DFT results

InTi4Te8 (space group R3m) by r²SCAN+rVV10 => band-gap shift per unit pressure -12.0 meV/GPa, theoretical change in band gap per unit volumetric strain 0.54 eV, theoretical direct-gap volume deformation potential aV 0.83 eV, relative change in magnetic moment per unit volumetric strain, (dM/M)/(dV/V) 0.47, K 45.0 GPa
PbNiPt2O6 (space group Cmmm) by mTASK => theoretical electronic band gap 0.00 eV
Sr2BiSbO6 (space group C2/m), valence-band holes by HSE06 with spin–orbit coupling => maximum PF/τ at 300 K 15 ×10¹⁰ W/(m K² s), maximum PF/τ at 600 K 33 ×10¹⁰ W/(m K² s), maximum PF/τ at 900 K 47 ×10¹⁰ W/(m K² s)
FrLuPo2 (space group R-3m) by r²SCAN+rVV10 => theoretical direct band gap 1.32 eV, theoretical SOC-corrected band gap 0.53 eV, theoretical lowest direct bandgap including spin-orbit interaction 0.53 eV
Ba2Ag2HfSe5 (space group C2/m) by HSE06 with spin–orbit coupling => intrinsic σ/τ at 600 K 0.0010 ×10¹⁸ per Ω m s, intrinsic σ/τ at 900 K 0.029 ×10¹⁸ per Ω m s
VAu4 (space group C2/m) by r²SCAN => shortest V nearest-neighbour distance 2.845 Å, maximum first-shell V–neighbour separation r_max 2.935 Å
CaMg5P4 (space group P-3m1) by WC => theoretical electronic band gap 1.21 eV
LaIr2Al2 (space group I4/mmm) by r²SCAN => elastic tensor component C11 178 GPa, elastic tensor component C12 92.3 GPa, elastic tensor component C13 126 GPa, elastic tensor component C33 195 GPa, elastic tensor component C44 28.6 GPa, elastic tensor component C66 14.1 GPa
LaMg4Zn2 (space group Cmmm) by r²SCAN => width of the hyperbolic region 0.00 eV, mean imaginary dielectric constant ε₂ due to interband transitions at wavelengths of 800 to 2500 nm 40
AgPtAsS2 (space group Cmc21) by r²SCAN with spin–orbit coupling (remark: The undoped crystal's own electrons and holes change the coefficient by 10 μV/K or more up to 10¹⁸ per cm³ at 300 K, up to 10¹⁹ at 600 K and up to 10²⁰ at 900 K, and the second set's often at heavier doping and lower temperature too. Those values, of which some even have their sign reversed, hang on the gap, and on giving electrons and holes the same relaxation time. r2SCAN usually makes a gap too narrow. HSE06 gives these bands a gap of 0.69 eV) => undoped thermopower at 900 K with ∇T along a -42 μV K⁻¹, undoped thermopower at 300 K with ∇T along b -149 μV K⁻¹, undoped thermopower at 600 K with ∇T along b -128 μV K⁻¹, undoped thermopower at 900 K with ∇T along b -120 μV K⁻¹
MnMo2O8 (space group P-1) by r²SCAN+U+rVV10 => abs(CQ) for Mo 3.45 MHz, highest nuclear quadrupole resonance frequency of molybdenum 1.03 MHz
CsScS2 (space group P63/mmc), at 2 GPa by vdW-DF3-opt2 => theoretical electronic band gap 1.51 eV
amorphous Ta85W15 oxide by r²SCAN+rVV10 (remark: a learned potential made the glass) => glass-limit thermal conductivity at 300 K from Cahill's formula 0.68 W m⁻¹ K⁻¹, glass-limit thermal conductivity from Cahill's formula for T ≫ ΘD 0.72 W m⁻¹ K⁻¹, longitudinal wave velocity 3.70 km/s, transverse sound velocity vt 2.10 km/s
C14H14O2S (space group Pc) by r²SCAN+rVV10 => electron effective mass for density of states calculations 12 m0, conduction-band effective DOS at 300 K 1e+21 per cm³, energy separation to the next conduction band 0.00 eV, effective mass (holes) 5.1 m0, hole DOS mass mdh 3.9 m0, effective density of states at the valence band edge at 300 K 1.9e+20 per cm³
3R-molybdenum diselenide (space group R3m), +2% [0001] uniaxial strain by rev-vdW-DF2 => electron effective mass 0.60 m0 [expt.: MoSe2 (1H monolayer, P63/mmc): electron mass = 0.8 m_e (monolayer, temperature dependence of Shubnikov-de Haas oscillation amplitude)]
Co5Ni (space group C2/m) by r²SCAN => Co 3d PDOS at EF (states/eV/Co atom) 0.76, Ni 3d PDOS at EF (states/eV/Ni atom) 0.81
sodium hexafluorogallate (Na3GaF6) (space group P2_1/c), (11-3) facet by r²SCAN => surface formation energy 0.57 J/m2
LiAgPbBr4 (space group Imma) by r²SCAN+rVV10 => me*[010] 0.31 m0, electron mass parallel to the c-axis 0.74 m0, electron m* (∥ a) 0.88 m0
AuAsF6 (space group Fm-3m) by SevenNet-l3i5 (machine-learned potential) => heat of formation -1.67 eV/atom
Ag2PdP2O7 (space group C2/c), (20-1) facet, top layer half a layer of PdO2, then O by r²SCAN => outward displacement of the outermost Pd atoms relative to the slab centre -1.08 Å
indium(III) sulfide (In2S3) (space group R-3c), S-site Sb, 1 of 24 replaced by GGA-PBEsol => total magnetization of the cell 1.075 μB, largest local magnetic moment (spin contribution) 0.282 μB
Zn2Mn3O8 (space group P6_3mc) by r²SCAN+U => effective density of states at the valence band edge at 300 K 1.8e+20 per cm³, energy offset ΔE to the next same-spin valence band 0.00 eV, absolute energy difference between the majority- and minority-spin VBMs 0.16 eV
Ba2BiInS5 (space group Cmc2_1), valence-band holes by r²SCAN with spin–orbit coupling => maximum PF/τ at 300 K 9.7 ×10¹⁰ W/(m K² s), maximum PF/τ at 600 K 19 ×10¹⁰ W/(m K² s), maximum PF/τ at 900 K 23 ×10¹⁰ W/(m K² s)
tetragonal diiron boride (space group I4/mcm) by r²SCAN => average Fe Bader charge 0.35 e, average B Bader charge -0.70 e